RhLa5Si2 (Pnma) by r2SCAN meta-GGA => states at the Fermi level per eV per atom of its element (La 5d) 0.72, states at the Fermi level per eV per atom of its element (La 4f) 0.072, states at the Fermi level per eV per atom of its element (Rh 4d) 0.15, states at the Fermi level per eV per atom of its element (Si 3p) 0.17
Co12Y2P7 (P-6) by HISS => largest spin moment on one atom 2.045 μB
PtNi3La2P4 (P-4m2) by r2SCAN meta-GGA => states at the Fermi level 0.39 per eV per atom
FeIn2BiO6 (R3) by TASK (remark: not the ground state) => largest spin moment on one atom 4.232 μB
AuC2N3 (Cmcm), under biaxial strain of +2.4% in the (001) plane by evGW@r2SCAN => calculated smallest direct gap 5.156 eV
weberite-type TaLa3O7(001) slab, terminated by 2 O over LaTa, from the bulk band edges by HSE06 hybrid DFT => surface ionization energy 6.7 eV
LaP3O9 (Cc) by r2SCAN meta-GGA (remark: without LO-TO splitting) => highest zone-center phonon frequency 1306 cm-1
Ni2CaO4 (I41/amd) by r2SCAN+U => mean Bader basin volume (Ca) 12.6 Å³, mean Bader basin volume (Ni) 8.2 Å³, mean Bader basin volume (O) 12.5 Å³
amorphous Al2SiO5, Cr on Al's site, mean over sites by r2SCAN meta-GGA (remark: the same calculation in HSE06 failed its lab check; a learned potential made the glass) => transition level above valence band (+2/+1) -0.12 eV, transition level above valence band (+1/0) 1.17 eV, transition level above valence band (0/-1) 3.18 eV
monoclinic HfO2, indium-lutetium pair (In_Hf–Lu_Hf) by r2SCAN meta-GGA => metastable transition level above valence band (-1/-2) 0.25 eV
VTl2KCl6 (R-3) by r2SCAN+U+rVV10 => energy above hull 20 meV/atom, density 4.23 g/cm³, formation energy with spin-orbit coupling -1.487 eV/atom
FeRhGa2 (P4/mmm) by r2SCAN meta-GGA => bulk modulus 158 GPa
VMg2O4(110) slab (I41/amd), terminated by half a plane of Mg2O4 over V by r2SCAN+U => moment within spheres of topmost atoms (V) 0.01 μB
Al3Cu2Tb (P6/mmm), hydrogen interstitial defect by r2SCAN meta-GGA (remark: 4f moments left out) => binding energy of one added H atom -0.34 eV, volume that one added H atom takes up 1.3 Å³, change of the cell's net moment with one H atom added 0.00 μB
Heusler SnRu2Ti (Fm-3m) by PBEsol+DMFT => largest lasting moment of a d shell in the paramagnet 0.020 μB, largest instantaneous moment of a d shell 1.506 μB
Ac3O6B(021) slab (Cmc21) by r2SCAN meta-GGA => surface energy 0.6 J/m2
CrGaGeO6 (P42nm) by r2SCAN+U => states at the Fermi level per eV per atom of its element (Ga 4s) 0.001, states at the Fermi level per eV per atom of its element (Ga 4p) 0.006, states at the Fermi level per eV per atom of its element (Cr 3d) 0.18, states at the Fermi level per eV per atom of its element (Ge 4s) 0.00, states at the Fermi level per eV per atom of its element (Ge 4p) 0.006, states at the Fermi level per eV per atom of its element (O 2p) 0.042
Fe2Si (P-62m) by r2SCAN + spin-orbit coupling => spin magnetisation 1.45 T
Cr2ZnTe4(111) slab (Fd-3m), terminated by half a plane of Cr over Zn by r2SCAN+rVV10 => surface energy 0.7 J/m2
Sc5S4Cl2 (P-3m1) by r2SCAN meta-GGA => density 3.30 g/cm³, energy above competing phases 17 meV/atom, cohesive energy 5.29 eV/atom, states at Fermi level 0.56 per eV per atom
orthorhombic PbCaO3, electron carriers by HSE06 + spin-orbit coupling => Seebeck coefficient at 900 K (doping 1e+18 per cm³) -527 μV/K, Seebeck coefficient at 900 K (doping 1e+19 per cm³) -330 μV/K, Seebeck coefficient at 900 K (doping 1e+20 per cm³) -151 μV/K
CuPt2Fe (I4/mmm) by r2SCAN + spin-orbit coupling => spin magnetisation 0.86 T
ordered SnS0.25Se0.75 (C2/m), under uniaxial strain of -2.4% in the [001] direction by HSE12s => calculated band gap 0.0 eV; vs lab value: unstrained SnS0.25Se0.75 (alloy, Pnma): band gap = 0.94 eV (300 K)
I-42d CuGaSe2(110) on F-43m SiGe(110) by r2SCAN+rVV10 => work of separation 1.83 J/m², shortest distance across 2.31 Å
Ti2BaO5 (Pnma), interstitial oxygen, at the defect's most favorable μ limit by r2SCAN with HSE06 band edges => formation energy with Fermi level at valence band top (charge +1) 0.84 eV, formation energy with Fermi level at valence band top (charge 0) 1.96 eV, formation energy with Fermi level at valence band top (charge -1) 5.32 eV, formation energy with Fermi level at valence band top (charge -2) 8.00 eV
Nb3WSi2C6 (P3m1) by r2SCAN+rVV10 => calculated band gap 0.0 eV
K2Tl2PbCl6 (C2/m) by r2SCAN+rVV10 => electron density of states mass 0.81 m_e, effective density of conduction states at 300 K 1.8e+19 per cm³, distance to the next conduction band 0.67 eV, hole mass 1.8 m_e, hole density of states mass 5.2 m_e, effective density of valence states at 300 K 2.9e+20 per cm³
Al5P2As2Sb (C2) by DFT (PBEsol) => static dielectric constant 12
CsOH·3H2O (P21/c), interstitial cesium, at the defect's most favorable μ limit by r2SCAN+rVV10 with HSE06 band edges => formation energy with Fermi level in mid gap 1.45 eV
TeN2 (Fd-3m), on the lattice of WN2 by HSE06 hybrid DFT => calculated smallest direct gap 0.677 eV
Sr3SnSe4 (P4/mmm) by r2SCAN+rVV10 => shear modulus 29.1 GPa, Young's modulus 72.8 GPa, Poisson ratio 0.25, density 4.89 g/cm³, hydrostatic bulk modulus 48.5 GPa, universal anisotropy index 1.2
Gd2TiO5 (Pnma) by r2SCAN meta-GGA (remark: the magnetic order is undecided) => largest atomic moment 6.87 μB, magnetisation 0.00 T, lead of parallel spins over the best other order -3 meV per magnetic atom